First-principles data

radium cobalt oxide (Ra₃CoO₅) (I4/mcm, no. 140) was studied in r2SCAN+U, where its total magnetic moment per atom equals 0.00 μB/atom.

Within r2SCAN meta-GGA, Pt₂Si₂Sb (P6₃/mmc, no. 194) is found to have a total magnetic moment per atom of 0.00 μB/atom.

the Ni-Rh-Cu-Sn compound NiRhCuSn (F-43m, no. 216) was studied in r2SCAN meta-GGA, where its total magnetic moment per atom equals 0.04 μB/atom.

MgMnMo2O8 (P2) (-0.5% biaxial strain in the (010) plane) was studied in HSE06 hybrid DFT, where its total magnetic moment per atom equals 0.42 μB/atom.

Within r2SCAN+SOC, MnC₁₈N₅H₁₆O₄ (P-1, no. 2) (+1.5% [001] uniaxial strain) is found to have a total magnetic moment per atom of 0.09 μB/atom.

Within r2SCAN meta-GGA, Ba2SrRuO6 (I4/m) is found to have a total magnetic moment per atom of 0.20 μB/atom.

strontium cerium iron oxide (Sr₃CeFe₂O₉) (P-3m1, no. 164) was studied in r2SCAN+U, where its total magnetic moment per atom equals 0.53 μB/atom.

copper oxide (CuO) (P4₂/mmc, no. 131) was studied in r2SCAN meta-GGA, where its total magnetic moment per atom equals 0.00 μB/atom.

sodium silver neptunium telluride (Na₃AgNp₂Te₆) (C2/m, no. 12) was studied in r2SCAN+rVV10, where its total magnetic moment per atom equals 0.00 μB/atom.

Hg₂₇S₂₆Cl (F-43m, no. 216) was studied in HSEsol, where its total magnetic moment per atom equals 0.00 μB/atom.

the Sc-Ni-Ga compound Sc₄NiGa (P2₁/m, no. 11) was studied in r2SCAN meta-GGA, where its total magnetic moment per atom equals 0.00 μB/atom.

copper gallium chromium selenide (Cu₃Ga₂Cr₁₂Se₂₄) (I-4m2, no. 119) was studied in r2SCAN meta-GGA, where its total magnetic moment per atom equals 0.81 μB/atom.

The (100) surface of Mn2Ga5 (P4/mbm) (4.3 Å film) was studied in HSE06 hybrid DFT, where its total magnetic moment per atom equals 1.20 μB/atom.

cesium manganese hydride (CsMnH₃) (P6₃/mmc, no. 194) was studied in r2SCAN meta-GGA, where its total magnetic moment per atom equals 0.00 μB/atom.

ScZr2Al2 (P4/mbm) was studied in r2SCAN meta-GGA, where its total magnetic moment per atom equals 0.12 μB/atom.

Within BLYP, the (001) surface of Cu4MnSe4 (I-42m) (11.1 Å film) is found to have a total magnetic moment per atom of 0.33 μB/atom.

rock salt EuSe was studied in HSE06+D3, where its total magnetic moment per atom equals 3.50 μB/atom. Experiment gives it a saturation moment per atom of 3.35 μB (0 K).

Within r2SCAN+D4, GeTe₂ (P6₃mc, no. 186) is found to have a total magnetic moment per atom of 0.00 μB/atom.

V₂O₂F₃ (Cc, no. 9) was studied in r2SCAN+U, where its total magnetic moment per atom equals 0.00 μB/atom.

uranium copper arsenide (UCuAs₂) (P4/nmm, no. 129) was studied in HISS, where its total magnetic moment per atom equals 0.54 μB/atom. Measurements on UCuAs2 (P4/nmm) find a saturation moment per atom of 0.3175 μB (single crystal, magnetisation).

Within r2SCAN meta-GGA, LaCoGe3 (Cmmm) is found to have a total magnetic moment per atom of 0.12 μB/atom.

Ca3Fe4Ge4 (I-43m) was studied in r2SCAN meta-GGA, where its total magnetic moment per atom equals 0.00 μB/atom.

Within r2SCAN meta-GGA, manganese iron nitride (Mn₉Fe₂N₈) (C2/m, no. 12) is found to have a total magnetic moment per atom of 0.00 μB/atom.

niobium cobalt boride (Nb₂Co₆B) (Fm-3m, no. 225) was studied in r2SCAN meta-GGA, where its total magnetic moment per atom equals 0.00 μB/atom.